Compound & Space group & System & measured & Theory & Result \\
\hline
rock-salt lead selenide (PbSe) & - & - & linear thermal expansion coefficient = 19.4 10⁻⁶/K (295 K), Grüneisen parameter = 1.65 (NaCl type), heat capacity = 50.2 J/(mol K) (cubic, 298 K), standard entropy = 24.5 cal/(mol K) (NaCl type, 298 K) & DFT-PBEsol & average linear thermal expansion coefficient at room temperature 19.77 10⁻⁶/K; mode-averaged Grüneisen parameter at room temperature 2.218; constant-pressure heat capacity at room temperature 51.08 J/(mol K); S_298.15 101.62 J/(mol K) \\
Pb₃Se₂Te & P3̄m1 & - & - & PET-OMAD-S (machine-learned potential) & frequency of the lowest Γ-point optical mode (negative values denote imaginary frequencies) 41.94 cm^-1; average linear thermal expansion coefficient at room temperature 24.30 10⁻⁶/K; in-plane (⊥ c) coefficient of linear thermal expansion at room temperature 27.97 10⁻⁶/K; CTE ∥ c at room temperature 16.97 10⁻⁶/K; mode-averaged Grüneisen parameter at room temperature 2.409; constant-pressure heat capacity at room temperature 155.64 J/(mol K) \\
Ga₃As₂Sb & I4̄m2 & - & - & DFT-PBEsol & frequency of the lowest Γ-point optical mode (negative values denote imaginary frequencies) 56.09 cm^-1; average linear thermal expansion coefficient at room temperature 6.425 10⁻⁶/K; mode-averaged Grüneisen parameter at room temperature 0.752; constant-pressure heat capacity at room temperature 141.54 J/(mol K); S_298.15 211.14 J/(mol K) \\
NaCl-type lanthanum arsenide (LaAs) & - & - & - & PBEsol, quasi-harmonic to first order, at constant pressure, with the electrons' part, if any & heat capacity at constant pressure at 300 K by PBEsol 49.2 J/(mol K) \\
tungsten diphosphide & C2/m & - & WP2 (Cmc21): Sommerfeld coefficient = 1.5 mJ/(mol K²) (at low temperatures, by heat capacity, on single crystals) & PBEsol with the coupling to phonons & Sommerfeld coefficient 2.34 mJ/(mol K²) \\
Ca3PbSe4 & Pm-3m & - & - & PET-OMAD-S (machine-learned potential) & average linear thermal expansion coefficient at room temperature 15.57 10⁻⁶/K; mode-averaged Grüneisen parameter at room temperature 1.567; constant-pressure heat capacity at room temperature 197.04 J/(mol K); S_298.15 317.12 J/(mol K) \\
zinc telluride (ZnTe) & - & - & linear thermal expansion coefficient = 8.33 10⁻⁶/K (298 K), Grüneisen parameter = 0.07 (zincblende, low-temperature limit, from thermal expansion), heat capacity = 51 J/(mol K) (cubic, 300 K), standard entropy = 79 J/(mol K) (zincblende, 298 K) & DFT-PBEsol & average linear thermal expansion coefficient at room temperature 7.788 10⁻⁶/K; mode-averaged Grüneisen parameter at room temperature 0.847; constant-pressure heat capacity at room temperature 48.30 J/(mol K); S_298.15 81.46 J/(mol K) \\
Ta₂NiH & I4/mcm & element: H & - & PBEsol, harmonic, at constant volume & vibrational heat capacity at 298 K from PBEsol harmonic phonon calculations 72.8 J/(mol K) \\
CaCdPb & P-62m & - & - & PET-OMAD, quasi-harmonic to first order, at constant pressure (on a structure that the potential relaxed and DFT didn't) & molar heat capacity C_p at room temperature using a machine-learning force field 74.7 J/(mol K) \\
Mo₂CoGa₂B₂ & Cmmm & - & - & a learned potential, quasi-harmonic to first order, at constant pressure, on a structure that the potential relaxed and DFT didn't & molar heat capacity C_p at room temperature using a machine-learning force field 146.3 J/(mol K) \\
defect chalcopyrite zinc gallium telluride (ZnGa2Te4) & - & - & ZnGa2Te4 (phase not stated): heat capacity = 174.8 J/(mol K) (300 K, smoothed values) & DFT-PBEsol & frequency of the lowest Γ-point optical mode (negative values denote imaginary frequencies) 57.51 cm^-1; average linear thermal expansion coefficient at room temperature 8.772 10⁻⁶/K; mode-averaged Grüneisen parameter at room temperature 0.677; constant-pressure heat capacity at room temperature 169.19 J/(mol K); S_298.15 295.05 J/(mol K) \\
γ-vanadium dihydride (VH2) & - & - & - & DFT-PBEsol & frequency of the lowest Γ-point optical mode (negative values denote imaginary frequencies) 1210 cm^-1; average linear thermal expansion coefficient at room temperature 4.886 10⁻⁶/K; mode-averaged Grüneisen parameter at room temperature 1.124; constant-pressure heat capacity at room temperature 27.174 J/(mol K); S_298.15 26.856 J/(mol K) \\
calcium chromate (CaCrO4) & I4₁/amd & - & linear thermal expansion coefficient = 20.6 10⁻⁶/K (powder, along c, 298 to 848 K, variable-temperature X-ray diffraction) & DFT-PBEsol & frequency of the lowest Γ-point optical mode (negative values denote imaginary frequencies) 63.46 cm^-1; average linear thermal expansion coefficient at room temperature 8.222 10⁻⁶/K; in-plane (⊥ c) coefficient of linear thermal expansion at room temperature 5.041 10⁻⁶/K; CTE ∥ c at room temperature 14.58 10⁻⁶/K; mode-averaged Grüneisen parameter at room temperature 0.835; constant-pressure heat capacity at room temperature 110.82 J/(mol K) \\
Zr₂NbC₃ & P3̄m1 & - & - & PBEsol, quasi-harmonic to first order, at constant pressure, with the electrons' part, if any & heat capacity at constant pressure at 300 K by PBEsol 114.0 J/(mol K) \\
LuNbC₂ & R3̄m & - & - & PBEsol, harmonic & ratio of upper to lower edge frequency of the lowest phonon band gap (PBEsol, 1 if no gap) 1.48; ZPE (PBEsol) 67.2 meV atom⁻¹; S_vib (298 K, PBEsol) 75.6 J/(mol K) \\
chromium tetraboride (CrB4) & Pnnm & - & - & PBEsol, quasi-harmonic to first order, at constant pressure & heat capacity at constant pressure at 300 K by PBEsol 70.5 J/(mol K) \\
KCu4In4 & I4/m & element: K & - & a learned potential, harmonic, on a structure that the potential relaxed and DFT didn't & upper-to-lower edge frequency ratio of the lowest phonon band gap (machine-learning potential, 1 if no gap) 1; MLIP zero-point energy E_ZPE 21.1 meV atom⁻¹; S_vib (298 K, MLIP) 399.6 J/(mol K); MLIP-predicted mean potassium phonon frequency 71 cm^-1; one-dimensional root-mean-square displacement of potassium at 298 K (MLIP) 0.210 Å \\
KSr3BiO6 & R-3c & element: Sr & - & r2SCAN, harmonic & ratio of upper to lower edge energy of the lowest-energy phonon gap with the r2SCAN meta-GGA (taken as 1 if gapless) 1.03; zero-point energy (r2SCAN) 47.6 meV atom⁻¹; r2SCAN phonon entropy S_ph(298 K) 288 J/(mol K); r2SCAN Sr-projected mean phonon frequency ⟨ω⟩ 128 cm^-1; average force constant of the Sr atoms from the r2SCAN meta-GGA 100 N/m; r2SCAN rms vibrational amplitude of Sr per Cartesian direction at 0 K 0.0417 Å \\
rock-salt cobalt(II) oxide (CoO) & Fm3̄m & - & standard entropy = 12.65 cal/(mol K) (NaCl type, 298 K), highest zone-centre phonon = 363.1 cm⁻¹ (distorted rocksalt, antiferromagnetic, single crystal, 8 K, infrared reflectivity) & harmonic phonons (r2SCAN+U, with PBE+U's Born charges) & vibrational contribution to the entropy at T = 298 K from r2SCAN with a Hubbard U correction 41.4 J/(mol K); minimum phonon frequency over cell-doubling q-points calculated with r2SCAN+U (negative values indicate imaginary modes) 150 cm^-1; ratio of upper to lower edge of the lowest phonon band gap (r2SCAN+U, 1 if no gap) 1; highest Γ-point phonon frequency without LO-TO splitting (r2SCAN+U) 371 cm^-1; imaginary soft-mode frequency from r2SCAN with a Hubbard U correction (most negative value, 0 if none) 0 cm^-1; r2SCAN+U frequency of the lowest zone-center optical mode (imaginary reported as negative) 306 cm^-1 \\
IrRh & P4/mmm & - & - & PET-OMAD-S (machine-learned potential) & average linear thermal expansion coefficient at room temperature 6.495 10⁻⁶/K; mode-averaged Grüneisen parameter at room temperature 2.285; constant-pressure heat capacity at room temperature 47.90 J/(mol K); S_298.15 64.24 J/(mol K) \\
BaIrSi & P2₁3 & - & - & PBEsol, harmonic & ratio of upper to lower edge frequency of the lowest phonon band gap (PBEsol, 1 if no gap) 1.35; ZPE (PBEsol) 28.7 meV atom⁻¹; S_vib (298 K, PBEsol) 118.8 J/(mol K) \\
potassium tantalate (KTaO3) & Pm3̄m & - & linear thermal expansion coefficient = 6.7 10⁻⁶/K (cubic perovskite, single crystal), Grüneisen parameter = 1.4 (cubic perovskite, 298 K), heat capacity = 100 J/(mol K) (powder, 303.15 K, differential scanning calorimetry) & DFT-PBEsol & average linear thermal expansion coefficient at room temperature 6.681 10⁻⁶/K; mode-averaged Grüneisen parameter at room temperature 1.550; constant-pressure heat capacity at room temperature 101.90 J/(mol K); S_298.15 109.55 J/(mol K) \\
niobium diphosphide (NbP2) & C2/m & - & - & PBEsol, quasi-harmonic to first order, at constant pressure & heat capacity at constant pressure at 300 K by PBEsol 64.5 J/(mol K) \\
ruthenium (Ru) & - & 4.5 GPa & Ru (close-packed hexagonal, P63/mmc) at ambient pressure: standard entropy = 6.82 cal/(mol K) & PET-OMAD-S (machine-learned potential) & S_298.15 26.22 J/(mol K) \\